{"formula": "BiSBr", "sg": "P6_3mc, no. 186", "xc": "DFT (LDA)", "volume per atom [Å³/atom]": 27.9, "expt.": "BiSBr (Pnma): volume 26.00 Å³/atom (diffraction)"}
{"formula": "Mg3VO4", "sg": "Pm-3m, no. 221", "xc": "DFT-r2SCAN", "volume per atom [Å³/atom]": 9.5}
{"formula": "Sr2V0.25Mn0.75O4", "sg": "I4/mmm, no. 139", "case": "chemically disordered alloy", "xc": "r²SCAN+U", "volume per atom [Å³/atom]": 13.1}
{"formula": "Ti2Cd", "sg": "I4/mmm", "xc": "PET-OMat-S (machine-learned potential)", "volume per atom [Å³/atom]": 18.5, "expt.": "volume 18.36 Å³/atom (diffraction)"}
{"formula": "spinel Sn3N4", "sg": "Fd-3m", "xc": "r²SCAN+rVV10", "volume per atom [Å³/atom]": 13.1}
{"formula": "Ruddlesden–Popper K3Cd2F7", "sg": "I4/mmm", "xc": "DFT (LDA)", "volume per atom [Å³/atom]": 16.5}
{"formula": "Y3ScGeBiS2", "sg": "Pm, no. 6", "xc": "HSE03", "volume per atom [Å³/atom]": 23.9}
{"formula": "V4Co4SiGe3", "sg": "P-43m, no. 215", "xc": "DFT-r2SCAN", "volume per atom [Å³/atom]": 13.5}
{"formula": "Sb4AsTe7", "sg": "P-3m1, no. 164", "xc": "r²SCAN+rVV10", "volume per atom [Å³/atom]": 31.5}
{"formula": "TaRu", "sg": "P4/mmm, no. 123", "case": "+0.5% (100) biaxial strain", "xc": "MACE-MPA-0 (machine-learned potential)", "volume per atom [Å³/atom]": 16.1, "expt.": "unstrained TaRu (P4/mmm): volume 15.79 Å³/atom (diffraction)"}
{"formula": "Y2Ru2Al", "sg": "C2/c, no. 15", "xc": "DFT-r2SCAN", "volume per atom [Å³/atom]": 20.2}
{"formula": "Zn6S5O", "sg": "Pm", "xc": "AM05", "volume per atom [Å³/atom]": 17.8}